{"compound": "C15 TaV2", "space_group": "Fd-3m, cubic", "system": "(001)-plane biaxial strain: +3%", "method": "PET-OMAD-S (machine-learned potential)", "mean atomic volume [Å3/atom]": 15.0, "experiment": "unstrained TaV2 (Fd-3m): volume 15.29 Å³/atom (diffraction)"}